Calculated properties

Formula  Space group  System  Method  Remark  Result  experiment
Ag8CuNi  Cmmm  +3% biaxial strain in the (001) plane  DFT-LDA  doubtful  near-Fermi-level density of states (DOS, window half-width ≈ 0.2 eV) 0.305 states/eV per atom  -
orthorhombic silicon monoselenide (SiSe)  #36  -  r2SCAN and r2SCAN+rVV10  -  highest polar longitudinal optical phonon frequency 528 1/cm  -
orthorhombic BiC4F3K4O12SeSr3  #25  -  rev-vdW-DF2  -  theoretical electronic band gap 1.74 eV  -
wurtzite BeO  P63mc  electrons  r2SCAN with spin–orbit coupling  -  Seebeck coefficient at 300 K and a carrier concentration of 1e+18 cm⁻³ -425 μV/K; Seebeck coefficient at 300 K and a carrier concentration of 1e+19 cm⁻³ -233 μV/K; Seebeck coefficient at 300 K and a carrier concentration of 1e+20 cm⁻³ -80 μV/K  -
tetragonal AgInMgTe4Zn  #82  -  r2SCAN+rVV10  -  atomic volume 32.0 Å3/atom  -
alpha-aluminum  -  -  MS2  -  atomic volume 16.2 Å3/atom  volume 16.60 Å³/atom (diffraction)
orthorhombic intermetallic PtNiCuAl  #47  -  DFT (PBEsol)  -  near-Fermi-level density of states (DOS, window half-width ≈ 0.4 eV) 0.322 states/eV per atom  -
monoclinic hafnium nickel arsenide (HfNi4As4)  #6  -  r2SCAN+rVV10  -  E_form -0.40 eV per atom  -